Computed values

With harmonic phonons (r2SCAN+U, with PBE+U's Born charges), we obtain for elpasolite-type K₂LiFeF₆ a vibrational entropy at 298 K by r2SCAN+U of 259 J/(mol K), a lowest phonon among the waves that double the cell (negative if imaginary) by r2SCAN+U of 76 cm⁻¹, a ratio of the lowest phonon gap's upper edge to its lower (1 if there is no gap) by r2SCAN+U of 1.15, a highest phonon at Γ without the LO shift by r2SCAN+U of 534 cm⁻¹, a most imaginary phonon (negative, or 0 if there is none) by r2SCAN+U of 0 cm⁻¹ and a lowest optical phonon at Γ (negative if imaginary) by r2SCAN+U of 90 cm⁻¹.
With PET-OMat, harmonic (on a structure that the potential relaxed and DFT didn't), we obtain for NaAlCrF₆ in #7 (element: Cr) a ratio of the lowest phonon gap's upper edge to its lower (1 if there is no gap) by a learned potential of 1.03, a zero-point energy by a learned potential of 54.4 meV per atom, a vibrational entropy at 298 K by a learned potential of 203.4 J/(mol K), a harmonic heat capacity at 298 K by a learned potential of 186.3 J/(mol K) and a mean frequency of Cr's vibrations by a learned potential of 210 cm⁻¹.
With DFT-PBEsol, we obtain for vanadium arsenide (VAs) in #194 an entropy at 298.15 K of 52.78 J/(mol K).
Calculations on antiperovskite Ca₃NSb with PET-OMAD-S (machine-learned potential) yield a lowest optical phonon at the zone centre (negative if imaginary) of 116.0 cm⁻¹, a mean linear thermal expansion coefficient at 300 K of 12.75 10⁻⁶/K, a mean Grüneisen parameter at 300 K of 1.350, a heat capacity at constant pressure at 300 K of 114.90 J/(mol K) and an entropy at 298.15 K of 151.65 J/(mol K).
With DFT-PBEsol, we obtain for FeSeS in #31 a mean linear thermal expansion coefficient at 300 K of 7.952 10⁻⁶/K, a mean Grüneisen parameter at 300 K of 1.491, a heat capacity at constant pressure at 300 K of 65.01 J/(mol K) and an entropy at 298.15 K of 63.63 J/(mol K).
With PET-OMAD-S (machine-learned potential), we obtain for AlB2-type TaB2 in P6/mmm an entropy at 298.15 K of 48.39 J/(mol K). Measurements on it find a standard entropy of 44.4 J/(mol K) (298 K).
Calculations on LiMn2FeO6 in R3 with PBEsol, harmonic yield a ratio of the lowest phonon gap's upper edge to its lower (1 if there is no gap) by PBEsol of 1, a zero-point energy by PBEsol of 73.4 meV per atom and a vibrational entropy at 298 K by PBEsol of 152 J/(mol K).
With PET-OMAD-S (machine-learned potential), we obtain for YLu₂B₆ in #166 a mean linear thermal expansion coefficient at 300 K of 7.916 10⁻⁶/K, a mean Grüneisen parameter at 300 K of 1.823, a heat capacity at constant pressure at 300 K of 163.80 J/(mol K) and an entropy at 298.15 K of 164.43 J/(mol K).
With DFT-PBEsol, we obtain for half-Heusler MgAuSn in F-43m a lowest optical phonon at the zone centre (negative if imaginary) of 132.9 cm⁻¹, a mean linear thermal expansion coefficient at 300 K of 14.05 10⁻⁶/K, a mean Grüneisen parameter at 300 K of 1.803, a heat capacity at constant pressure at 300 K of 74.07 J/(mol K) and an entropy at 298.15 K of 117.45 J/(mol K).
Calculations on B1 silver bromide (AgBr) (at 8 GPa) with PET-OMAD-S (machine-learned potential) yield a mean linear thermal expansion coefficient at 300 K of 14.73 10⁻⁶/K, a mean Grüneisen parameter at 300 K of 1.968, a heat capacity at constant pressure at 300 K of 49.98 J/(mol K) and an entropy at 298.15 K of 95.20 J/(mol K). In experiments on AgBr (Fm-3m) at ambient pressure, the Grüneisen parameter is 2.28 (derived from expansion, compressibility and heat capacity), the heat capacity is 52.4 J/(mol K) (298 K) and the standard entropy is 107.1 J/(mol K) (298.15 K, evaluated compilation). In experiments on AgBr (cubic, Fm-3m) at ambient pressure, the linear thermal expansion coefficient is 33.8 10⁻⁶/K.
Calculations on K2AgP in Cmcm with DFT-PBEsol yield a lowest optical phonon at the zone centre (negative if imaginary) of 71.56 cm⁻¹, a mean linear thermal expansion coefficient at 300 K of 28.70 10⁻⁶/K, a mean Grüneisen parameter at 300 K of 1.471, a heat capacity at constant pressure at 300 K of 99.44 J/(mol K) and an entropy at 298.15 K of 163.36 J/(mol K).
Calculations on ilmenite CdTiO3 in R-3 with DFT-PBEsol yield a lowest optical phonon at the zone centre (negative if imaginary) of 111.8 cm⁻¹, a mean linear thermal expansion coefficient at 300 K of 8.060 10⁻⁶/K, a mean Grüneisen parameter at 300 K of 1.420, a heat capacity at constant pressure at 300 K of 99.35 J/(mol K) and an entropy at 298.15 K of 103.15 J/(mol K). Experiment gives it a standard entropy of 104.6 J/(mol K) (hexagonal, 298 K). Experiment gives CdTiO3 (phase not stated) a heat capacity of 98.5 J/(mol K) (298 K).
Calculations on niobium monoxide (NbO) in #221 (at 1.5 GPa) with PET-OMAD-S (machine-learned potential) yield a lowest optical phonon at the zone centre (negative if imaginary) of 143.4 cm⁻¹, a mean linear thermal expansion coefficient at 300 K of 5.488 10⁻⁶/K, a mean Grüneisen parameter at 300 K of 1.449, a heat capacity at constant pressure at 300 K of 40.96 J/(mol K) and an entropy at 298.15 K of 42.62 J/(mol K). In experiments on NbO (Pm-3m) at ambient pressure, the linear thermal expansion coefficient is 4.8 10⁻⁶/K (295 to 1123 K, quoted in a table), the heat capacity is 9.86 cal/(mol K) (298 K) and the standard entropy is 48.1 J/(mol K) (298 K).
Calculations on CaB₂C₂ in #140 with PBEsol, quasi-harmonic to first order, at constant pressure, with the electrons' part, if any yield a heat capacity at constant pressure at 300 K by PBEsol of 70.0 J/(mol K).
With a learned potential, harmonic, at constant volume, on a structure that the potential relaxed and DFT didn't, we obtain for Cs₂Rh₃Nb₃Te₁₂ in #1 (element: Cs) a harmonic heat capacity at 298 K by a learned potential of 478 J/(mol K).
Calculations on Ca3B2AsH9 in P21 with a learned potential, harmonic, at constant volume, on a structure that the potential relaxed and DFT didn't yield a harmonic heat capacity at 298 K by a learned potential of 192 J/(mol K).
With PET-MAD, harmonic (on a structure that the potential relaxed and DFT didn't), we obtain for NaCa₂N₆ in #139 a ratio of the lowest phonon gap's upper edge to its lower (1 if there is no gap) by a learned potential of 3.29, a zero-point energy by a learned potential of 71.0 meV per atom, a vibrational entropy at 298 K by a learned potential of 200.7 J/(mol K) and a harmonic heat capacity at 298 K by a learned potential of 177.3 J/(mol K).
Calculations on HfTi₂N in #65 with PET-OMat, quasi-harmonic to first order, at constant pressure (on a structure that the potential relaxed and DFT didn't) yield a heat capacity at constant pressure at 300 K by a learned potential of 84.4 J/(mol K).
With DFT-PBEsol, we obtain for BGaP₂ in #115 a lowest optical phonon at the zone centre (negative if imaginary) of 161.1 cm⁻¹, a mean linear thermal expansion coefficient at 300 K of 4.228 10⁻⁶/K, a thermal expansion coefficient across the c axis at 300 K of 3.960 10⁻⁶/K, a thermal expansion coefficient along the c axis at 300 K of 4.763 10⁻⁶/K, a mean Grüneisen parameter at 300 K of 0.723 and a heat capacity at constant pressure at 300 K of 76.68 J/(mol K).
Calculations on anti-CdI2-type tantalum hemicarbide (Ta2C) (at 3 GPa) with PET-OMAD-S (machine-learned potential) yield an entropy at 298.15 K of 73.23 J/(mol K). Experiment gives Ta2C (hexagonal, P-3m1) at ambient pressure a standard entropy of 83.7 J/(mol K) (298 K).
With DFT-PBEsol, we obtain for cubic barium chloride (BaCl2) a lowest optical phonon at the zone centre (negative if imaginary) of 130.7 cm⁻¹, a mean linear thermal expansion coefficient at 300 K of 21.88 10⁻⁶/K, a mean Grüneisen parameter at 300 K of 1.749, a heat capacity at constant pressure at 300 K of 74.97 J/(mol K) and an entropy at 298.15 K of 122.37 J/(mol K). In experiments on BaCl2 (C23, Pnma), the heat capacity is 75.3 J/(mol K) (298 K). In experiments on BaCl2 (Pnma), the standard entropy is 124 J/(mol K) (298 K).
Calculations on Al₂Cu in #71 with DFT-PBEsol yield a lowest optical phonon at the zone centre (negative if imaginary) of 142.0 cm⁻¹, a mean linear thermal expansion coefficient at 300 K of 18.91 10⁻⁶/K, a mean Grüneisen parameter at 300 K of 2.264, a heat capacity at constant pressure at 300 K of 72.18 J/(mol K) and an entropy at 298.15 K of 92.91 J/(mol K). Experimentally, Al2Cu (I4/mcm) has a linear thermal expansion coefficient of 16.1 10⁻⁶/K and a heat capacity of 73.56 J/(mol K) (290 to 373 K, mean over 17-100 C).
With PET-OMAD-S (machine-learned potential), we obtain for ordered Ge₀.₁₂₅Si₀.₈₇₅ in #156 an entropy at 298.15 K of 22.12 J/(mol K).
With DFT-PBEsol, we obtain for rock-salt strontium selenide (SrSe) a mean linear thermal expansion coefficient at 300 K of 14.45 10⁻⁶/K, a mean Grüneisen parameter at 300 K of 1.459, a heat capacity at constant pressure at 300 K of 49.42 J/(mol K) and an entropy at 298.15 K of 81.42 J/(mol K).
Calculations on Be₄TeO₇ in #216 (temperature: 300) with PET-MAD, anharmonic (SCPH), at 300 K, on a structure that the potential relaxed and DFT didn't yield a volume at 300 K by SCPH in a learned potential of 9.24 Å³ per atom and a vibrational entropy at 300 K by SCPH in a learned potential of 119 J/(mol K). As measured, Be4TeO7 (F-43m) has a volume of 9.06 Å³/atom (diffraction).
Calculations on CsBaBi in P4/nmm (element: Cs) with PET-MAD, harmonic (on a structure that the potential relaxed and DFT didn't) yield a ratio of the lowest phonon gap's upper edge to its lower (1 if there is no gap) by a learned potential of 1, a zero-point energy by a learned potential of 10.7 meV per atom, a vibrational entropy at 298 K by a learned potential of 180.9 J/(mol K), a harmonic heat capacity at 298 K by a learned potential of 74.1 J/(mol K), a mean frequency of Cs's vibrations by a learned potential of 37 cm⁻¹ and a root-mean-square displacement of Cs along one axis at 298 K by a learned potential of 0.252 Å.
With DFT-PBEsol, we obtain for fcc Ir in Fm-3m a mean linear thermal expansion coefficient at 300 K of 6.068 10⁻⁶/K, a mean Grüneisen parameter at 300 K of 2.462, a heat capacity at constant pressure at 300 K of 24.87 J/(mol K) and an entropy at 298.15 K of 35.02 J/(mol K). Measurements on it find a linear thermal expansion coefficient of 6.5 10⁻⁶/K (fcc, 293 to 373 K), a Grüneisen parameter of 1.97, a heat capacity of 25.1 J/(mol K) (298.15 K, evaluated compilation) and a standard entropy of 35.48 J/(mol K) (fcc, 298.15 K).
Calculations on Gd₂BeO₄ in #14 with a learned potential, harmonic, at constant volume, on a structure that the potential relaxed and DFT didn't yield a harmonic heat capacity at 298 K by a learned potential of 129.5 J/(mol K).
With a learned potential, harmonic, at constant volume, on a structure that the potential relaxed and DFT didn't, we obtain for ordered Rb₂Ba₀.₅Sr₀.₅Ag in #156 a harmonic heat capacity at 298 K by a learned potential of 98.8 J/(mol K).
Calculations on tetra-auricupride (AuCu) with DFT-PBEsol yield a lowest optical phonon at the zone centre (negative if imaginary) of 144.5 cm⁻¹, a mean linear thermal expansion coefficient at 300 K of 13.62 10⁻⁶/K, a mean Grüneisen parameter at 300 K of 2.504, a heat capacity at constant pressure at 300 K of 50.06 J/(mol K) and an entropy at 298.15 K of 79.70 J/(mol K). Experiment gives AuCu (phase not stated) a heat capacity of 11.9 cal/(mol K) (298.15 K). Experiment gives Cu0.5Au0.5 (alloy, Fm-3m) a standard entropy of 41.36 J/(mol K) (298.15 K, calorimetry 20-298 K). Experiment gives AuCu (ordered, face-centred tetragonal, P4/mmm) a linear thermal expansion coefficient of 13.3 10⁻⁶/K (293 K).
Calculations on Hf6ZnSb2 in P-62m (element: Sb) with PBEsol, harmonic, at constant volume yield a harmonic heat capacity at 298 K by PBEsol of 216.0 J/(mol K).
Calculations on cadmium sulfate (CdSO4) in #82 with DFT-PBEsol yield a lowest optical phonon at the zone centre (negative if imaginary) of 69.67 cm⁻¹, a heat capacity at constant pressure at 300 K of 101.58 J/(mol K) and an entropy at 298.15 K of 148.32 J/(mol K). Experiment gives CdSO4 (orthorhombic, Pmn21) a heat capacity of 99.6 J/(mol K) and a standard entropy of 123 J/(mol K) (298 K).